Simulation summary

Q: What does PBEsol with the coupling to phonons give for LiPd₂H₂ (space group P3̄m1)?
A: The Sommerfeld constant γ is 3.10 mJ/(mol K²).

Task: estimate the GW (G₀W₀@PBEsol) result for B3 beryllium telluride.
Answer: calculated band gap 2.64 eV
Experimentally, BeTe (F-43m) has a band gap of 2.7 eV (zincblende).

Q: What does r2SCAN+U+rVV10 give for titanium dichloride (space group P4₂/mnm)?
A: The calculated density is 2.88 g/cc.
Measurements on TiCl2 (C6, P-3m1) find a density of 3.13 g/cm³.

Task: estimate the DFT (PBE) result for ZrSiO (space group P4/nmm).
Answer: lowest Γ-point phonon frequency excluding acoustic modes (imaginary reported as negative) 146.4 1/cm